Calculated properties

| Formula | Space group | Case | Functional | Remark | Result | observed |
|---|---|---|---|---|---|---|
| In4SnBi4 | I4/m | - | r2SCAN+rVV10 | - | electric field gradient V_zz at Bi 11.7 ×10²¹ V/m²; Bi-site field-gradient asymmetry parameter 0.24; Bi quadrupolar coupling constant C_Q (absolute value) 120 MHz; position of the highest-frequency peak in the bismuth NQR spectrum 19.8 MHz | - |
| ordered PuBr1.5Cl0.5 | No. 12 | - | r2SCAN+U | - | electric field gradient V_zz at Cl -0.44 ×10²¹ V/m²; Cl-site field-gradient asymmetry parameter 0.48; Cl quadrupolar coupling constant C_Q (absolute value) 0.871 MHz; position of the highest-frequency peak in the chlorine NQR spectrum 0.452 MHz | - |
| blue gold (AuIn2) | - | +1.5% axial strain in the [111] direction | SCAN+rVV10 | - | V/N 22.5 A^3/atom | unstrained AuIn2 (Fm-3m): volume = 22.91 Å³/atom (diffraction) |
| BiAl(BO3)2(10-1) | No. 5 | outermost layer O, subsurface O and O, from the bulk band edges | DFT-r2SCAN | - | conduction band minimum below the vacuum level 3.93 eV | - |
| YScOSe2 | No. 129 | at 600 kelvin | DFT-r2SCAN | - | phonon frequency at which cumulative κ_lat reaches 50% of the total 85 cm⁻¹; phonon frequency at which cumulative κ_lat reaches 90% of the total 423 cm⁻¹ | - |
| LaAgC | No. 129 | - | mBEEF | - | near-Fermi-level density of states (DOS, window half-width ≈ 0.2 eV) 0.484 states/eV per atom | - |
| Ni(UO2)2(AsO4)2·12H2O | No. 2 | - | r2SCAN+U+rVV10 | - | modulus of elasticity in shear 14.1 GPa; Young's modulus of elasticity 36.2 GPa; Poisson's ratio (μ) 0.28; mass density 3.37 g/cc; bulk modulus 27.6 GPa; universal anisotropic index 1.8 | - |
| CrGeTe3 | No. 148 | - | r2SCAN+rVV10 | - | m_e* 0.43 m₀ | - |
| Cs3AsTe4(012) | No. 62 | - | r2SCAN+rVV10 | - | E_surf 0.26 J/m^2 | - |
| NaAl(PO4)F | No. 15 | - | DFT-r2SCAN | - | conduction-band Fröhlich electron–phonon coupling constant 2.63; polaron binding energy E_pol (electron) 199 meV; polaron effective mass m*_p (electron) 0.82 m₀; hole–LO-phonon Fröhlich coupling α_h 7.27; mean polar LO phonon energy 73 meV | - |
| Ag2SnCdCl6 | No. 146 | - | DFT (LDA) | - | frequency of the lowest Γ-point optical mode (negative values denote imaginary frequencies) 36.75 cm⁻¹ | - |
| LiBa2Si3 | No. 70 | conduction electrons | r2SCAN+SOC | The undoped crystal's own electrons and holes change the coefficient by 10 μV/K or more up to 10¹⁸ per cm³ at 300 K, up to 10²⁰ at 600 K and up to 10²⁰ at 900 K, and the second set's often at heavier doping and lower temperature too. Those values hang on the gap, and on giving electrons and holes the same relaxation time. r2SCAN usually makes a gap too narrow. HSE06 gives these bands a gap of 0.34 eV | thermoelectric power (TEP) at 300 K with doping of 1e+18 per cubic centimetre -389 μV/K; thermoelectric power (TEP) at 300 K with doping of 1e+19 per cubic centimetre -373 μV/K; thermoelectric power (TEP) at 300 K with doping of 1e+20 per cubic centimetre -195 μV/K; thermoelectric power (TEP) at 300 K with doping of 1e+21 per cubic centimetre -60 μV/K | - |
| Zn3Te2Se | Cc | at 300 K | r2SCAN+rVV10 | - | lattice contribution to the thermal conductivity 11 W/(m K); isotopically pure lattice thermal conductivity 11 W/(m K); phonon thermal conductivity κ_ph in grains of size 100 nm 4.8 W/(m K); phonon thermal diffusivity 7.1 mm²/s; volumetric heat capacity at constant volume 1.52 MJ/(m³ K); specific-heat-weighted anharmonic phonon linewidth in percent of frequency 0.94 | - |
| Cd5ZnO6 | No. 12 | - | DFT-r2SCAN | - | K/G 2.79; longitudinal acoustic velocity 5.30 km s⁻¹; v_t 2.61 km s⁻¹; Debye-averaged speed of sound 2.93 km s⁻¹; Θ_D 376 K; minimum phonon thermal conductivity 1.1 W/(m K) | - |
| FrLiMgS2 | I-4m2 | - | r2SCAN+rVV10 | - | m*_DOS (electrons) 0.48 m₀; 300 K effective density of conduction-band states N_C 8.4e+18 cm⁻³; energy separation to the next conduction band 0.67 eV; hole eff. mass 2.9 m₀; valence band DOS mass 7.2 m₀; valence-band effective DOS at 300 K 4.9e+20 cm⁻³ | - |
| Sc2S3 | No. 70 | magnesium at the scandium position (Mg_Sc), Wyckoff position 16g (0.12, 0.12, 0.38), chemical potential limit giving the lowest defect formation energy | r2SCAN with HSE06 band edges | - | energy of formation for net charge +1 with the electron chemical potential at the VBM 1.76 eV; energy of formation for net charge 0 with the electron chemical potential at the VBM 1.48 eV; energy of formation for net charge -1 with the electron chemical potential at the VBM 1.50 eV | - |